DFT results

rVV10 gives γ-SeO$_{2}$ (Pmc2$_{1}$) a volume of 14.6 Å³ per atom. Experimentally, SeO2 (P42/mbc) has a volume of 14.58 Å³/atom (139 K, diffraction).

PBE0 predicts that InP has a bulk modulus K of 70 GPa. When it is measured, the bulk modulus is 71.1 GPa (zincblende, 300 K, derived from measured elastic constants, ultrasonic wave velocity).

r2SCAN+rVV10 gives the Fd$\bar{3}$m C(111)/C2/m In$_{2}$Si$_{2}$O$_{7}$(110) interface a minimum distance across the interface d$_{min}$ of 1.42 Å.

LDA gives NaAlPoTe (Ima2) (remark: doubtful: it includes the strain energy of another functional's geometry) a heat of formation of -0.53 eV per atom.